## hexagonal-diamond Ge, -3% uniaxial strain along [1-100]
Tersoff (force field) results
volume: 22.2 Å³ per atom
experiment: unstrained Ge (Fd-3m): volume 22.63 Å³/atom (298 K, diffraction)

## Ir$_{2}$LaSi (Cmcm, no. 63)
DFT-r2SCAN results
volume: 19.0 Å³ per atom

## Al$_{8}$Pt$_{3}$CoRu$_{4}$ (I4/mmm, no. 139)
PET-OMat-S (machine-learned potential) results
volume: 13.6 Å³ per atom

## MoTa (Fd-3m, no. 227)
DFT-r2SCAN results
volume: 16.6 Å³ per atom

## Fe$_{3}$BiO$_{6}$ (Pc, no. 7)
r²SCAN+U+rVV10 results
volume: 11.2 Å³ per atom

## CrLuF$_{6}$ (Fm-3m, no. 225)
r²SCAN+U results
volume: 16.4 Å³ per atom

## Sn$_{4}$Ni$_{3}$ (C2/m, no. 12), -1.2% uniaxial strain along [100]
DFT-r2SCAN results
volume: 17.6 Å³ per atom
experiment: unstrained Sn4Ni3 (C2/m): volume 17.86 Å³/atom (diffraction)

## Sc$_{5}$GeTe$_{4}$ (I4/m, no. 87)
DFT-r2SCAN results
volume: 24.7 Å³ per atom

## Hg$_{2}$Mg$_{2}$SSe$_{3}$ (P3m1, no. 156)
DFT-r2SCAN results
volume: 27.0 Å³ per atom

## orthorhombic BaSi$_{2}$, at 4 GPa
DFT-r2SCAN results
volume: 26.8 Å³ per atom
experiment: BaSi2 (Pnma) at ambient pressure: volume 29.03 Å³/atom (diffraction)

## AgTi (Pm-3m, no. 221)
DFT-HSE06 results
volume: 17.7 Å³ per atom
experiment: AgTi (P4/mmm): volume 17.17 Å³/atom (diffraction)

## Ba2Bi2O5 (Pnma)
DFT-r2SCAN results
volume: 21.5 Å³ per atom

## MgZnO2 (Pmmn), +1.5% biaxial strain in the (100) plane
rigid-ion Morse (force field) results
volume: 9.5 Å³ per atom

## V$_{4}$O$_{9}$ (Pnma, no. 62)
DFT-r2SCAN results
volume: 11.6 Å³ per atom
experiment: volume 11.76 Å³/atom (diffraction)

## In$_{3}$Co$_{2}$ (P-3m1, no. 164)
DFT-r2SCAN results
volume: 17.9 Å³ per atom

## rock-salt KCl (Fm-3m, no. 225)
DFT-r2SCAN results
volume: 31.1 Å³ per atom
experiment: volume 30.94 Å³/atom (diffraction)

## VMgSi (P4/nmm, no. 129), at 4 GPa
PET-MAD-S 1.6 (machine-learned potential) results
volume: 15.8 Å³ per atom

## ScLu$_{3}$S$_{3}$O$_{4}$ (Amm2, no. 38)
DFT-HSE06 results
volume: 15.5 Å³ per atom

## Cs3KNp2Te6 (C2/m)
r²SCAN+rVV10 results
volume: 41.6 Å³ per atom

## SnNiNd (Pnma, no. 62)
DFT-r2SCAN results
volume: 21.7 Å³ per atom
experiment: volume 21.29 Å³/atom (diffraction)

## K$_{2}$TeO$_{3}$ (P321, no. 150)
DFT-PBEsol results
volume: 20.0 Å³ per atom
experiment: K2TeO3 (P-3): volume 20.11 Å³/atom (diffraction)

## C$_{22}$H$_{26}$CdN$_{8}$O$_{6}$ (P-1, no. 2)
r²SCAN+rVV10 results
volume: 9.0 Å³ per atom

## CS$_{2}$ (Pnma, no. 62), at 1 GPa
MACE-MPA-0+D3(BJ) (machine-learned potential) results
remark: doubtful: it relaxed to a cell whose proportions differ from the given one's by over 8%
volume: 23.4 Å³ per atom

## InNi$_{7}$Sb$_{2}$ (I4/mmm, no. 139)
DFT-r2SCAN results
volume: 14.4 Å³ per atom